NbMo (space group Pm-3m, no. 221) by PET-OMAD-S (machine-learned potential) => mean linear thermal expansivity at 300 K 6.517 ppm/°C, Grüneisen constant γ at 300 K 1.651, Cp at 300 K 47.22 J/(mol K), entropy (298.15 K) 61.08 J/(mol K)
B1 zirconium carbide (ZrC) by PBEsol => mean linear thermal expansivity at 300 K 5.405 ppm/°C, Grüneisen constant γ at 300 K 1.562, Cp at 300 K 37.92 J/(mol K), entropy (298.15 K) 33.02 J/(mol K) [experiment: linear thermal expansion coefficient 6.7 10⁻⁶/K (fcc), heat capacity 36.509 J/(mol K) (298 K), standard entropy 33.3 J/(mol K) (cubic, 298 K)]
Sc5Sn3 (space group P63/mcm) by PET-MAD, by thermodynamic integration => uMLIP-predicted melting point 2217 K, heat of fusion by a universal potential 268.0 kJ/mol, relative volume change upon melting from a universal machine-learning interatomic potential 6.3 % [experiment: melting point 1800 °C (DTA)]
In2SbP (space group P-4m2, no. 115) by PBEsol => mean linear thermal expansivity at 300 K 5.166 ppm/°C, Grüneisen constant γ at 300 K 0.619, Cp at 300 K 94.36 J/(mol K), entropy (298.15 K) 154.64 J/(mol K)
Cd2ZnTe3 (space group I-4m2, no. 119) by PBEsol => min. optical phonon freq. at Γ (imag. as negative) 37.18 1/cm, mean linear thermal expansivity at 300 K 6.412 ppm/°C, Grüneisen constant γ at 300 K 0.673, Cp at 300 K 146.16 J/(mol K), entropy (298.15 K) 272.58 J/(mol K)
anatase-type zirconia (ZrO2) (space group I41/amd, no. 141) by PBEsol => min. optical phonon freq. at Γ (imag. as negative) 128.2 1/cm, mean linear thermal expansivity at 300 K 1.190 ppm/°C, Grüneisen constant γ at 300 K 0.290, Cp at 300 K 57.48 J/(mol K), entropy (298.15 K) 57.54 J/(mol K) [experiment: ZrO2 (phase not stated): linear thermal expansion coefficient 10 10⁻⁶/K (293 to 1273 K), heat capacity 56.191 J/(mol K) (single crystal, 298.15 K, calorimetry), standard entropy 12.03 cal/(mol K) (298 K)]
α-tantalum hemicarbide (Ta2C), at 6 GPa by PBEsol => min. optical phonon freq. at Γ (imag. as negative) 134.3 1/cm, mean linear thermal expansivity at 300 K 3.738 ppm/°C, α⊥c(300 K) 3.895 ppm/°C, linear thermal expansivity along c at 300 K 3.423 ppm/°C, Grüneisen constant γ at 300 K 1.366, Cp at 300 K 59.28 J/(mol K) [experiment: Ta2C (P-3m1) at ambient pressure: linear thermal expansion coefficient 7.8 10⁻⁶/K, heat capacity 60.95 J/(mol K) (298.15 K)]
fcc iridium (Ir) (space group Fm-3m, no. 225) by PET-OMAD-S (machine-learned potential) => mean linear thermal expansivity at 300 K 6.880 ppm/°C, Grüneisen constant γ at 300 K 2.817, Cp at 300 K 24.30 J/(mol K), entropy (298.15 K) 34.24 J/(mol K) [experiment: linear thermal expansion coefficient 6.6 10⁻⁶/K (polycrystal, 291 to 373 K), Grüneisen parameter 1.97, heat capacity 25.1 J/(mol K) (273 to 373 K, mean over range), standard entropy 35.5 J/(mol K) (298.15 K, evaluated compilation)]
alpha-ThSi2-type lanthanum disilicide (LaSi2) by PET-MAD, quasi-harmonic to first order, at constant pressure (on a structure that the potential relaxed and DFT didn't) => constant-pressure heat capacity at 300 K from a machine-learning potential 71.1 J/(mol K)
PbTh2O4F2 (space group P-3m1, no. 164) by PBEsol, harmonic => ω_upper/ω_lower for the first phonon band gap (PBEsol, 1 if none) 1, PBEsol zero-point energy 47.4 meV per atom, vibrational entropy at 298 K (PBEsol) 239.4 J/(mol K), vibrational heat capacity at 298 K from PBEsol harmonic phonon calculations 193.5 J/(mol K)
Zr3P (space group Pnma, no. 62) by PBEsol, quasi-harmonic to first order, at constant pressure, with the electrons' part, if any => constant-pressure heat capacity at 300 K calculated with PBEsol 95.2 J/(mol K)
Cd4Te3S (space group Cm, no. 8) by PBEsol => mean linear thermal expansivity at 300 K 3.627 ppm/°C, Grüneisen constant γ at 300 K 0.383, Cp at 300 K 193.20 J/(mol K), entropy (298.15 K) 363.44 J/(mol K)
Cs4(N3)3Br (space group Im-3, no. 204) by a learned potential, harmonic, on a structure that the potential relaxed and DFT didn't => first phononic band gap edge ratio from a machine-learned interatomic potential (upper/lower, 1 when there is no gap) 1.06, ZPE (MLIP) 75.7 meV per atom, S_vib (298 K, MLIP) 484 J/(mol K)
LuBi2O4Cl (space group P4/mmm, no. 123) by PET-MAD, harmonic (on a structure that the potential relaxed and DFT didn't) => first phononic band gap edge ratio from a machine-learned interatomic potential (upper/lower, 1 when there is no gap) 1, ZPE (MLIP) 47.0 meV per atom, S_vib (298 K, MLIP) 224.8 J/(mol K), constant-volume heat capacity CV at 298 K (MLIP, harmonic approximation) 171.2 J/(mol K)
Na2BeO2 (space group Ibam) by PBEsol, harmonic, at constant volume => vibrational heat capacity at 298 K from PBEsol harmonic phonon calculations 93.5 J/(mol K)
antifluorite lithium selenide (Li2Se) (space group Fm-3m, no. 225) by PBE => min. optical phonon freq. at Γ (imag. as negative) 271.7 1/cm, mean linear thermal expansivity at 300 K 24.95 ppm/°C, Grüneisen constant γ at 300 K 1.253, Cp at 300 K 67.68 J/(mol K), entropy (298.15 K) 77.13 J/(mol K) [experiment: heat capacity 71.47 J/(mol K) (298.15 K), standard entropy 71.13 J/(mol K) (298.15 K)]
heazlewoodite (nickel subsulfide) (Ni3S2) by PET-OMAD-S (machine-learned potential) => min. optical phonon freq. at Γ (imag. as negative) 176.7 1/cm, mean linear thermal expansivity at 300 K 10.10 ppm/°C, Grüneisen constant γ at 300 K 1.506, Cp at 300 K 111.60 J/(mol K), entropy (298.15 K) 120.90 J/(mol K) [experiment: heat capacity 28.119 cal/(mol K) (α, 298 K), standard entropy 133.9 J/(mol K) (heazlewoodite, 298.15 K)]
NaTmTl4Pb2 (space group I4/mmm, no. 139) by PBEsol, quasi-harmonic to first order, at constant pressure => constant-pressure heat capacity at 300 K calculated with PBEsol 209.6 J/(mol K)
KLiS (space group P4/nmm) by PBEsol => mean linear thermal expansivity at 300 K 26.48 ppm/°C, Grüneisen constant γ at 300 K 1.357, Cp at 300 K 69.90 J/(mol K), entropy (298.15 K) 86.73 J/(mol K)
delafossite CuAlO2 (space group R-3m) by PET-OMAD-S (machine-learned potential) => min. optical phonon freq. at Γ (imag. as negative) 142.6 1/cm, mean linear thermal expansivity at 300 K 6.822 ppm/°C, α⊥c(300 K) 10.69 ppm/°C, linear thermal expansivity along c at 300 K -0.920 ppm/°C, Grüneisen constant γ at 300 K 1.178, Cp at 300 K 71.88 J/(mol K) [experiment: linear thermal expansion coefficient 4.1 10⁻⁶/K (delafossite, along c), linear thermal expansion coefficient 11.2 10⁻⁶/K (delafossite, along a, 298 to 1273 K)]
YScSb2 (space group P4/mmm, no. 123) by PET-OMAD-S (machine-learned potential) => mean linear thermal expansivity at 300 K 12.98 ppm/°C, Grüneisen constant γ at 300 K 1.704, Cp at 300 K 97.92 J/(mol K), entropy (298.15 K) 153.08 J/(mol K)
BeSO4 (space group I-4) by PET-OMAD-S (machine-learned potential) => min. optical phonon freq. at Γ (imag. as negative) 177.4 1/cm, mean linear thermal expansivity at 300 K 7.165 ppm/°C, α⊥c(300 K) 13.43 ppm/°C, linear thermal expansivity along c at 300 K -5.358 ppm/°C, Grüneisen constant γ at 300 K 0.318, Cp at 300 K 86.40 J/(mol K) [experiment: heat capacity 85.69 J/(mol K) (298 K)]
Ca5Cu2Cd (space group I4/mcm) by PET-MAD corrected by r2SCAN, by thermodynamic integration => ΔH_fus (DFT-corrected potential) 74.4 kJ/mol, relative volume change upon melting from a DFT-corrected interatomic potential 5.6 %, Tm 744 K
gallium oxyhydroxide (GaO(OH)) (space group R3m, no. 160) by r2SCAN+D4, harmonic => upper bound over lower bound of the lowest forbidden phonon frequency range (DFT-r2SCAN, 1 if there is none) 1.04, DFT-r2SCAN zero point energy 129.6 meV per atom, vibrational entropy S_vib at 298 K (r2SCAN) 50.0 J/(mol K), harmonic heat capacity at 298 K by r2SCAN 57.6 J/(mol K) [experiment: GaO(OH) (Pnma): standard entropy 51.6 J/(mol K) (298.15 K, low-temperature heat capacity calorimetry)]